Computed values

r2SCAN gives MoRu5 in Cmmm (3 GPa) a volume per atom of 13.8 Å³/atom. r2SCAN gives CaMg4 in Immm an ε″ (interband, 3 eV) of 4.0 and an ε″ (interband, 5 eV) of 1.5. r2SCAN with spin–orbit coupling predicts that FeIr in C2/m has an anisotropy constant K of 11.0 MJ/m³ and an E_MAE of 1.8 meV per magnetic atom. r2SCAN predicts that a (001)-oriented Zr2CoH5 surface in P4/ncc (top layer 4 Zr, then 4 H and Co and, on the other side, top layer 4 H, then Co) has a surface energy γ̄ (mean of top and bottom surfaces) of 2.00 J m-2 and a directionally averaged mean tensile surface stress f of 1.0 N/m. PET-OMAD-S (machine-learned potential) predicts that GaAl2PSb2 in P3m1 (+2.4% (0001) biaxial strain) has a volume per atom of 26.9 Å³/atom. r2SCAN+U gives FeTiO4 in I-4m2 a shear modulus of elasticity of 63.3 GPa, a Young's modulus of elasticity of 169 GPa, a transverse contraction ratio of 0.33, a mass density of 4.14 g/cm³, a modulus of hydrostatic compression of 162 GPa and an A^U of 0.78. HSE06 gives SrY2S4 in I-42d a calculated energy band gap of 3.14 eV. In the lab, SrY2S4 (orthorhombic, Pnma) shows a band gap of 3.1 eV. r2SCAN gives Zr2Cu2Ga in Immm a Re εr at 633 nm wavelength of -6.7 and an ε2 at 633 nm of 16. r2SCAN gives Hf3Ni2Rh in Cmmm a ρ × λ (worst axis) of 20.4 ×10⁻¹⁶ Ω m². DD-PBE0 gives AlN in F-43m (at 9 GPa) a calculated Eg (direct) of 6.440 eV. Experiment gives AlN (F-43m) a smallest direct gap of 5.93 eV (film, spectroscopic ellipsometry). r2SCAN with HSE06 band edges predicts that the Ti_{Zn} defect in zinc-blende ZnSe in F-43m (growth conditions most conducive to defect formation) has a defect formation enthalpy with the Fermi energy at midgap of 0.86 eV. r2SCAN gives Sc4Sb2AsSe in P2/m a number of electrons in occupied 3d states per Sc atom of 1.8, a scandium 3d band centre (filled states only, Fermi level at zero) of -2.87 eV, a number of electrons in occupied 5s states per Sb atom of 1.6, an antimony 5s band centre (filled states only, Fermi level at zero) of -9.78 eV, a number of electrons in occupied 5p states per Sb atom of 4.0 and an antimony 5p band centre (filled states only, Fermi level at zero) of -2.86 eV. r2SCAN gives Ca10(O2)(PO4)6 in P-3 a volume per atom of 12.3 Å³/atom. r2SCAN gives Ag7Au2 in P-31m a compression modulus of 114 GPa. HSE06 gives NaBrF2 in P63/mmc (at 4 GPa) (remark: without LO-TO splitting) a highest phonon wavenumber at q = 0 (without LO–TO splitting) of 560 cm⁻¹. r2SCAN gives GaF3 in R-3c an E_form of -2.89 eV atom⁻¹. When it is measured, the formation enthalpy is -1160 kJ/mol (298 K, thermochemical tables). r2SCAN predicts that CrMnO4 in Cmcm (remark: not the ground state) has an E_form of -1.98 eV atom⁻¹. r2SCAN gives MgPtBi in F-43m a density of states at the Fermi level with spin-orbit coupling of 0.35 per eV per atom. HSE06 predicts that BaPb2Te3 in P-3m1 has a lattice parameter along the a axis of 4.731 Å, a lattice constant c of 11.60 Å, a mass density of 6.903 g/cm³, an average nearest-neighbor distance of 3.319 Å, a shortest Pb nearest-neighbour distance of 3.291 Å and a longest Pb–X distance (X = first-shell neighbor) of 3.291 Å. HSE06 predicts that CSe2 in I-42d has a volume per atom of 19.1 Å³/atom. r2SCAN with the coupling to phonons gives Sc4ZrP5 in P6_3/mmc (spin-orbit: if heavy) a Sommerfeld constant from r2SCAN with any spin-orbit coupling correction included of 14.07 mJ/(mol K²). r2SCAN+U gives LuV2O6 in P-1 an average electron effective mass of 16.00 m₀. r2SCAN gives Zr3Rh4Sn in Pm an absorption cross section per particle volume (C_abs/V) for a small sphere immersed in water, 400 to 700 nm of 11 μm²/μm³ and an absorption cross section per particle volume (C_abs/V) for a small sphere immersed in water, 700 to 1350 nm of 5.4 μm²/μm³. r2SCAN+rVV10 predicts that K4Ba8SbAs3O4 in Pmm2 has an E_form of -1.73 eV atom⁻¹. r2SCAN with spin–orbit coupling gives electron transport in InPSeS3 in P1 a thermopower at 900 K for a doping level of 1e+18 cm⁻³ of -713 μV K⁻¹, a thermopower at 900 K for a doping level of 1e+19 cm⁻³ of -515 μV K⁻¹, a thermopower at 900 K for a doping level of 1e+20 cm⁻³ of -321 μV K⁻¹ and a thermopower at 900 K for a doping level of 1e+21 cm⁻³ of -147 μV K⁻¹. Boltzmann equation in the hybrid HSE06 predicts that TiSn3O8 in Immm has a fraction of the lattice thermal conductivity due to wave-like tunneling at room temperature with the HSE06 hybrid functional of 2.02 %, a κL anisotropy (max/min) at room temperature from the HSE06 phonon BTE of 1.50, a HSE06 Boltzmann-transport lattice thermal conductivity κl along the poorest-conducting direction at room temperature of 17.27 W/(m K), a mode-averaged phonon linewidth normalized by frequency at room temperature with the HSE06 hybrid functional of 1.4 % and a mean phonon thermal conductivity at room temperature from Boltzmann transport with the HSE06 hybrid functional of 20.95 W/(m K). r2SCAN predicts that YZrMn4Ge4 in P4/mmm has a ρ × λ (worst axis) of 41.2 ×10⁻¹⁶ Ω m². r2SCAN+rVV10 gives Cs2AuBr7 in I4/mmm an ab-plane hole mass of 1.1 m₀ and a hole effective mass along [001] of 0.48 m₀. GW (G0W0 from r2SCAN) gives TlYS2 in R-3m a calculated energy band gap of 2.55 eV. r2SCAN predicts that CuPtS2 in Pmna has a reflectivity for light of wavelength 450 nm of 30 %, a reflectivity for light of wavelength 550 nm of 39 %, a reflectivity for light of wavelength 633 nm of 35 % and a reflectivity for light of wavelength 650 nm of 34 %. r2SCAN gives PdPt2Au in R-3m a compression modulus of 218 GPa. HSE06 gives CdGa4Sb4S in R3m a calculated direct gap Eg^dir of 0.76 eV.